With DFT (PBE), we obtain for rock-salt niobium monocarbide (remark: doubtful) a DOS near E_F (about ±0.4 eV) of 0.370 states/eV per atom. Calculations on rock-salt titanium monocarbide in Fm-3m with DFT (PBEsol) yield a DOS near E_F (about ±0.4 eV) of 0.161 states/eV per atom, a polycrystalline shear modulus in the Voigt-Reuss-Hill approximation of 186.4 GPa, a modulus of elasticity (Hill average) of 453.6 GPa, an elastic constant C11 of 549.6 GPa, an elastic constant C12 of 125.0 GPa and an elastic constant C44 of 170.9 GPa. As measured, TiC (Fm-3m) has a shear modulus of 186 GPa (single crystal, 298 K), a Young's modulus of 448 GPa (cubic), a C11 of 500 GPa (cubic, single crystal, 298 K), a C12 of 113 GPa (NaCl structure) and a C44 of 175 GPa (cubic, single crystal, 298 K). Calculations on ordered Ta0.5Nb0.5N in P-6m2 (1/1 superlattice) with DFT (PBEsol) yield a DOS near E_F (about ±0.4 eV) of 0.098 states/eV per atom, a polycrystalline shear modulus in the Voigt-Reuss-Hill approximation of 242.2 GPa, a modulus of elasticity (Hill average) of 590.6 GPa, an elastic constant C11 of 637.6 GPa, an elastic constant C12 of 219.5 GPa and an elastic constant C13 of 153.6 GPa. With DFT-LDA, we obtain for a neutral Ru interstitial in Co2NiRuSi8 in Fmmm (24-atom cell) a DOS near E_F (about ±0.4 eV) of 0.347 states/eV per atom. Calculations on Cs2AgSbBr6 (cesium silver antimony bromide) in P4/mmm (P4/mmm-ordered, unlike-pair fraction 33%) with optB88-vdW yield a DOS near E_F (about ±0.4 eV) of 0.119 states/eV per atom. With DFT (r2SCAN), we obtain for face-centered cubic platinum (remark: doubtful) a DOS near E_F (about ±0.4 eV) of 1.475 states/eV per atom. With DFT (PBE), we obtain for Ta2Mo2Co11Ni in Amm2 ((001) in-plane biaxial strain of -2.25%) a DOS near E_F (about ±0.4 eV) of 0.887 states/eV per atom, a spin polarization P close to the Fermi level of -3.37 % and a highest spin moment of any atom of 0.169 Bohr magnetons. With BLYP, we obtain for PtCoNi6 in P4/mmm a DOS near E_F (about ±0.4 eV) of 1.465 states/eV per atom, a spin polarization P close to the Fermi level of -60.19 % and a highest spin moment of any atom of 1.782 Bohr magnetons. With GFN1-xTB (tight binding), we obtain for Ti2SeS in Pmm2 (under +1.2% of biaxial strain in the (010) plane ({11-20} on the underlying hexagonal axes)) (remark: doubtful: it relaxed to a cell whose proportions differ from the given one's by over 8%) a DOS near E_F (about ±0.4 eV) of 2.801 states/eV per atom. With DFT-LDA, we obtain for fcc calcium in Fm-3m a DOS near E_F (about ±0.4 eV) of 1.188 states/eV per atom, a polycrystalline shear modulus in the Voigt-Reuss-Hill approximation of 7.70 GPa, a modulus of elasticity (Hill average) of 20.35 GPa, an elastic constant C11 of 23.78 GPa, an elastic constant C12 of 16.65 GPa and an elastic constant C44 of 12.80 GPa. As measured, it has a shear modulus of 7.4 GPa (fcc), a Young's modulus of 19.61 GPa (298 K), a C11 of 22.8 GPa (single crystal), a C12 of 18.2 GPa and a C44 of 14 GPa (single crystal). With DFT (r2SCAN), we obtain for a neutral germanium vacancy (V(Ge)) in Ge2SiC in P-4m2 (32-atom simulation cell) a DOS near E_F (about ±0.4 eV) of 0.187 states/eV per atom. With DFT (PBE), we obtain for Sc4SN3 in Pm-3m a DOS near E_F (about ±0.4 eV) of 0.156 states/eV per atom, a polycrystalline shear modulus in the Voigt-Reuss-Hill approximation of 122.8 GPa, a modulus of elasticity (Hill average) of 294.3 GPa, a maximum zone-centre phonon frequency ω_max of the modelled cell of 550.0 cm-1, a mixing energy relative to ScS and ScN in the Fm-3m structure of 235.3 meV/atom and a VRH Poisson's ratio of 0.199. Calculations on TiV2NbO8 in C2/m ((010) in-plane biaxial strain of +2.4%) with DFT (PBEsol) yield a DOS near E_F (about ±0.4 eV) of 0.471 states/eV per atom, a spin polarization P close to the Fermi level of 88.93 % and a highest spin moment of any atom of 1.323 Bohr magnetons. With DFT-LDA, we obtain for ScTiN2 in P4/mmm (1 + 1 superlattice) a DOS near E_F (about ±0.4 eV) of 0.280 states/eV per atom. With DFT (PBEsol), we obtain for a neutral cobalt vacancy (V(Co)) (site 4 of 5) in Co5Pd in Cm (36-atom simulation cell) a DOS near E_F (about ±0.4 eV) of 0.977 states/eV per atom, a spin polarization P close to the Fermi level of -63.63 %, a total spin magnetic moment of the cell of 51.28 Bohr magnetons and a highest spin moment of any atom of 1.825 Bohr magnetons. Calculations on B2 ScZn in Pm-3m with DFT (r2SCAN) yield a DOS near E_F (about ±0.4 eV) of 0.732 states/eV per atom. With DFT (PBE), we obtain for NbV2B6 in R-3m a DOS near E_F (about ±0.4 eV) of 0.439 states/eV per atom and a mixing energy relative to NbB2 and VB2 in the P6/mmm structure of 32.77 meV/atom. Calculations on Zr4Co7Ge6 in Im-3m with LAK yield a DOS near E_F (about ±0.4 eV) of 0.440 states/eV per atom. Calculations on VTi2NbSi8 in Amm2 (on the lattice of HfTi2NbSi8) with DFT-LDA yield a DOS near E_F (about ±0.4 eV) of 0.480 states/eV per atom. Calculations on TiTaSi4 in C2/m with PW91 yield a DOS near E_F (about ±0.4 eV) of 0.407 states/eV per atom. With DFT (PBE), we obtain for a neutral gold vacancy (V(Au)) (8-fold site) in InAu2BiSb2 in R3m (24-atom simulation cell) a DOS near E_F (about ±0.4 eV) of 0.455 states/eV per atom. With GFN1-xTB (tight binding), we obtain for TaSi3C4 in P3m1 (+1.5% [11-20] uniaxial strain) a DOS near E_F (about ±0.4 eV) of 0.265 states/eV per atom. With SCAN, we obtain for Co2Pd2BiSbAs2 in Pmm2 (1 + 1 superlattice) a DOS near E_F (about ±0.4 eV) of 0.634 states/eV per atom. Calculations on AuLiZn2 in Fm-3m with PBE+D3(BJ) yield a DOS near E_F (about ±0.4 eV) of 0.270 states/eV per atom.